SnSi7 (Pmm2, orthorhombic), external pressure of 1 GPa by PET-OMat-S (machine-learned potential) -> average lattice thermal conductivity at 300 K 38.05 W/m·K, κl,avg (300 K, no isotope scattering) 40.83 W/m·K
r-BN (R3m), at 1.5 GPa by rev-vdW-DF2 (remark: doubtful: two programs disagree under rev-vdW-DF2) -> average lattice thermal conductivity at 300 K 258.9 W/m·K, κ_lat ⊥ c at 300 K 383.0 W/m·K, c-axis component of the lattice thermal conductivity tensor at 300 K 10.84 W/m·K, κl,avg (300 K, no isotope scattering) 309.4 W/m·K [experiment: BN (P63/mmc) at ambient pressure: thermal conductivity 3.3 W/(m K) (along c, 295 K, thermoreflectance); BN (hexagonal, P63/mmc) at ambient pressure: thermal conductivity 400 W/(m K) (in the basal plane, 298 K, bulk, approximate); BN (zinc blende, F-43m) at ambient pressure: thermal conductivity 7.4 W/(cm K), or 740 W/(m K) (300 K, highest experimentally achieved)]
RuIn3 (P4_2/mnm, tetragonal), (110) plane strained biaxially by +2.4% by PET-OMat-S (machine-learned potential) -> average lattice thermal conductivity at 300 K 2.672 W/m·K, κ_lat ⊥ c at 300 K 2.824 W/m·K, c-axis component of the lattice thermal conductivity tensor at 300 K 2.369 W/m·K, κl,avg (300 K, no isotope scattering) 2.680 W/m·K [experiment: unstrained RuIn3 (P42/mnm): thermal conductivity 2 W/(m K) (polycrystal, 290 K, steady state); unstrained RuIn3 (P42/mnm): thermal conductivity 5.5 W/(m K) (300 K, less the electrons' part, lattice part)]
AgAuAl2O4 (P-3m1, trigonal), superlattice, 2/2 stacking by PET-OMat-S (machine-learned potential) -> average lattice thermal conductivity at 300 K 28.99 W/m·K, κ_lat ⊥ c at 300 K 32.30 W/m·K, c-axis component of the lattice thermal conductivity tensor at 300 K 22.37 W/m·K, κl,avg (300 K, no isotope scattering) 29.14 W/m·K
zinc-blende ZnSe, -0.5% uniaxial deformation along [110] by r2SCAN -> average lattice thermal conductivity at 300 K 18.29 W/m·K, κl,avg (300 K, no isotope scattering) 19.43 W/m·K [experiment: unstrained ZnSe (F-43m): thermal conductivity 0.19 W/(cm K) (298 K)]
15R-ZnS (R3m, rhombohedral), (0001) plane strained biaxially by +1.5% by r2SCAN (remark: doubtful: a label or description may not fit the structure that was computed) -> average lattice thermal conductivity at 300 K 27.69 W/m·K, κ_lat ⊥ c at 300 K 28.38 W/m·K, c-axis component of the lattice thermal conductivity tensor at 300 K 26.31 W/m·K, κl,avg (300 K, no isotope scattering) 29.76 W/m·K [experiment: unstrained ZnS (F-43m): thermal conductivity 27 W/(m K) (300 K); unstrained ZnS (phase not stated): thermal conductivity 27 W/(m K) (grade ZnS(m)); unstrained ZnS (wurtzite, P63mc): thermal conductivity 27 W/(m K) (in the basal plane)]
Rb2Te5 (C2/m, monoclinic) by PET-OMat-S (machine-learned potential) -> average lattice thermal conductivity at 300 K 0.399 W/m·K, κl,avg (300 K, no isotope scattering) 0.401 W/m·K